Calculated properties

r2SCAN+U shifted to the HSE06 gap predicts that Mn₃O₂F₄ (P4₂/mnm, tetragonal) has a refractive index at long wavelengths of 1.84, an electronic permittivity of 3.40, a refractive index at 589 nm of 1.93, a birefringence at long wavelengths of 0.169, a birefringence at 589 nm of 0.207 and a Abbe number of 10. r2SCAN+rVV10 predicts that Tl₂LaAcS₄ (P2/m, monoclinic) has a formation energy of -1.73 eV/atom. Experiment gives GeO2 (rutile, P42/mnm) a band gap of 4.68 eV (10 K, optical absorption). HSE gives germania (GeO₂) (C222₁, orthorhombic) a computed band gap of 5.51 eV. r2SCAN+rVV10 gives Li₂CeYTe₄ (P2/m, monoclinic) a sizes of spin moments (with spin-orbit coupling, Ce) of 1.03 μB.